Within r2SCAN meta-GGA, La$_{6}$Al$_{2}$Ge [P$\bar{6}$2m, hexagonal] is found to have a Fermi-level density of states of 0.71 per eV per atom. Within rSCAN, ZnSnGePAs [P1, triclinic] (remark: doubtful: it includes the strain energy of another functional's geometry) is found to have a formation energy per atom of -0.06 eV per atom. Within DFT (PBEsol), a neutral Fe-on-Mn antisite in Ti3MnFe2 [P4/mmm] (24-atom cell) is found to have a density of states within about 0.4 eV of the Fermi energy of 0.625 states/eV per atom, a net spin magnetic moment per cell of 0.067 μB and a largest atomic spin magnetic moment of 0.034 μB. Within r²SCAN + SOC, Y$_{3}$SeBr$_{4}$Cl$_{3}$ [P3m1, trigonal] is found to have an energy separation of the spin-split valence bands of 48 meV and a spin splitting of the conduction band of 0.00 meV. SrCa$_{2}$LaIr [P4/mmm, tetragonal] was studied in r2SCAN meta-GGA (remark: metallic, and in good metals electrons carry most of the heat), where its Pugh's ratio B/G equals 1.83, its longitudinal sound velocity equals 3.69 km s⁻¹, its transverse sound velocity equals 2.07 km s⁻¹, its Debye-averaged speed of sound equals 2.30 km s⁻¹, its T$_{Debye}$ equals 206 K and its minimum phonon thermal conductivity equals 0.39 W/(m K). Within a learned potential, harmonic, on a structure that the potential relaxed and DFT didn't, DyTiSbO$_{6}$ [P312, trigonal] is found to have a lowest Γ-point optical phonon frequency from a machine-learned potential (negative if imaginary) of 106 cm⁻¹, a ML-potential frequency of the top Gamma-point phonon excluding the LO shift of 704 cm⁻¹, a phonon ω$_{min}$ over cell-doubling q (ML potential, < 0 if imaginary) of 42 cm⁻¹, a largest imaginary phonon frequency from a machine-learning potential (given as negative, 0 if none) of 0 cm⁻¹, a highest phonon frequency from a machine-learned interatomic potential of 751 cm⁻¹ and an average vibrational frequency calculated with a machine-learned force field of 382 cm⁻¹. BaV$_{2}$As$_{2}$ [I4/mmm, tetragonal] was studied in r2SCAN meta-GGA, where its main component V$_{zz}$ of the EFG tensor at Ba equals -9.62 ×10²¹ V/m², its η$_{Q}$(Ba) equals 0.00, its Ba quadrupolar coupling magnitude equals 54.9 MHz, its Ba NQR frequency ν$_{NQR}$ (highest line) equals 27.4 MHz, its main component V$_{zz}$ of the EFG tensor at V equals 0.70 ×10²¹ V/m² and its η$_{Q}$(V) equals 0.00. BaMnBiF(101) [P4/nmm, tetragonal] (terminated by Ba over MnF) was studied in r²SCAN+rVV10, where its Δz of surface Ba (positive away from the slab center) equals -0.27 Å. Within r2SCAN meta-GGA, Ca$_{3}$Ga$_{2}$GeSi [Imm2, orthorhombic] is found to have an ω$_{p}$ of 2.73 eV, an rms electron group velocity at E$_{F}$ of 5.41 ×10⁵ m/s, a ρ$_{0}$ × λ of 36.6 ×10⁻¹⁶ Ω m², a lowest plasma frequency ω$_{p}$ of 1.25 eV, a Drude plasma energy (maximum over directions) of 3.32 eV and a best-axis ρλ of 22.5 ×10⁻¹⁶ Ω m². A (010) film of SrRuSi$_{2}$ (thickness: approx. 8 Å, indexing: ordered cell) was studied in HSE06 hybrid DFT, where its density of states within about 0.2 eV of the Fermi energy equals 0.446 states/eV per atom. Within r2SCAN meta-GGA, SrMgZnSi$_{2}$ [P4$_{2}$/mmc, tetragonal] is found to have an elastic stiffness constant C$_{33}$ of 117.9 GPa, an elastic stiffness constant C$_{44}$ of 48.81 GPa, a polycrystalline Poisson's ratio ν (Hill average) of 0.212, an aggregate compressional wave velocity V$_{P}$ of 5.684 km s⁻¹, a shear sound speed (polycrystalline) of 3.438 km s⁻¹ and a Debye temperature Θ$_{D}$ from the average sound velocity of 411.7 K. Na$_{6}$PoO$_{6}$ [R$\bar{3}$, rhombohedral] was studied in r2SCAN meta-GGA, where its effective mass of conduction electrons within the a–b plane equals 0.52 m_0 and its m$_{e}$* along c equals 0.44 m_0. Within r2SCAN meta-GGA, Zr$_{3}$Ru$_{4}$Sb [R$\bar{3}$m, rhombohedral] is found to have a spectral position of the reflectivity minimum of 620 nm and a R at the reflectance dip of 49 %. Sr$_{2}$InBi$_{5}$ [Cmmm, orthorhombic] was studied in r²SCAN+SOC, where its density of states within about 0.2 eV of the Fermi energy equals 0.559 states/eV per atom and its relative total energy (I4/mmm phase taken as zero) equals -8.76 meV atom⁻¹. Within DFT (PBEsol), Ca$_{6}$InGaO$_{2}$ [Fm$\bar{3}$m, cubic] is found to have a density of states within about 0.4 eV of the Fermi energy of 0.563 states/eV per atom and a maximum zone-centre phonon frequency ω$_{max}$ of the modelled cell of 334.5 cm⁻¹. Within HSE06 hybrid DFT, K4(H3PO4)(HSO4)2(SO4) [P1] is found to have a calculated minimum vertical gap between the valence and conduction bands of 7.35 eV and a calculated electronic band gap E$_{g}$ with SOC included of 7.33 eV. Within HSE06 hybrid DFT, $\mathrm{N_{O}}$–$\mathrm{Hf_{La}}$ in A-lanthana (remark: Hf_La–N_O(+5) may not be converged) is found to have a trap level E$_{t}$ − E$_{v}$ (5+/3+) of 1.59 eV and a trap depth E$_{c}$ − E$_{t}$ (5+/3+) of 3.72 eV. Within r²SCAN+U, Sn$_{2}$VF$_{6}$ [C2/c, monoclinic] (remark: elastically unstable) is found to have an elastic stiffness C11 of 47.1 GPa, an elastic stiffness C12 of 15.2 GPa, an elastic stiffness C13 of -3.9 GPa, an elastic stiffness C22 of 51.0 GPa, an elastic stiffness C23 of 7.3 GPa and an elastic stiffness C33 of 35.4 GPa. Within r2SCAN meta-GGA, TlAg(SeO$_{3}$)$_{2}$ [C2/c, monoclinic] is found to have a calculated band gap of 1.62 eV. Mo$_{2}$NbGe$_{2}$ [P4/mbm, tetragonal] was studied in HSE06 hybrid DFT (remark: doubtful), where its density of states within about 0.2 eV of the Fermi energy equals 0.636 states/eV per atom. Li$_{2}$CdGeS$_{4}$ [Pmn2$_{1}$, orthorhombic] was studied in HSE06 hybrid DFT, where its calculated minimum vertical gap between the valence and conduction bands equals 3.46 eV and its calculated electronic band gap E$_{g}$ with SOC included equals 3.45 eV. When it is measured, the band gap is 3.1 eV and the band gap is 3.15 eV. Mg2MnHfO6 [R3] was studied in r²SCAN+U, where its electron density-of-states effective mass equals 4.7 m_0, its N$_{c}$ at 300 K equals 2.6e+20 per cm³, its separation between the lowest conduction band and the next one of the same spin equals 0.00 eV, its energy of the opposite-spin conduction band minimum above the CBM equals 1.10 eV, its m$_{h}$* equals 4.0 m_0 and its valence-band density-of-states effective mass equals 3.4 m_0. Co$_{2}$CrIn Heusler alloy was studied in r2SCAN meta-GGA, where its maximum local spin magnetic moment μ$_{spin}$ within a sphere equals 2.72 μB. Within HSE06 hybrid DFT, RbTaSe$_{2}$ [P$\bar{6}$m2, hexagonal] is found to have a conduction-band effective mass of 0.56 m_0. Within MS0, a $\mathrm{S_{Se}}$ center (site 1 of 3) in MgZr$_{4}$Se$_{8}$ [C2/m, monoclinic] (sublattice concentration 1/16) is found to have a density of states within about 0.4 eV of the Fermi energy of 0.389 states/eV per atom. Within MACE-MPA-0 (machine-learned potential), MoPt2-type VNi$_{2}$ is found to have a frequency of the lowest Γ-point optical mode (negative values denote imaginary frequencies) of 146.8 cm⁻¹. cubic rubidium magnesium chloride ((110) biaxial strain, ε = +0.5%) was studied in DFT (PBEsol), where its frequency of the lowest Γ-point optical mode (negative values denote imaginary frequencies) equals 64.31 cm⁻¹, its one-third of the trace of the high-frequency dielectric tensor equals 2.906 and its long-wavelength index of refraction (isotropic average) equals 1.705. Within r2SCAN meta-GGA, Sr$_{3}$Pd$_{4}$Zn$_{2}$ [C2/m, monoclinic] is found to have a shear modulus of 24.3 GPa, an E of 64.4 GPa, a Poisson's ratio σ of 0.32, a density ρ of 6.57 g/cc, a K of 59.6 GPa and a Ranganathan–Ostoja-Starzewski anisotropy index of 0.53. Sr2YNbO6 [Pn-3] was studied in HSE06 hybrid DFT, where its calculated minimum vertical gap between the valence and conduction bands equals 4.77 eV and its calculated electronic band gap E$_{g}$ with SOC included equals 4.74 eV. In experiments on Sr2YNbO6 (P21/c), the band gap is 3.9 eV (powder, diffuse reflectance). Zr$_{2}$TiS$_{3}$H$_{3}$I$_{3}$ [Cm, monoclinic] was studied in HSE06+D3(BJ), where its frequency of the lowest Γ-point optical mode (negative values denote imaginary frequencies) equals 113.5 cm⁻¹. Within r2SCAN meta-GGA, pseudobrookite-type trititanium pentoxide is found to have a magnetization M of 0.25 Bohr magnetons per atom. Within r2SCAN meta-GGA, Ru8Ga4Sn9 [C2/c] is found to have a magnetization M of 0.00 Bohr magnetons per atom.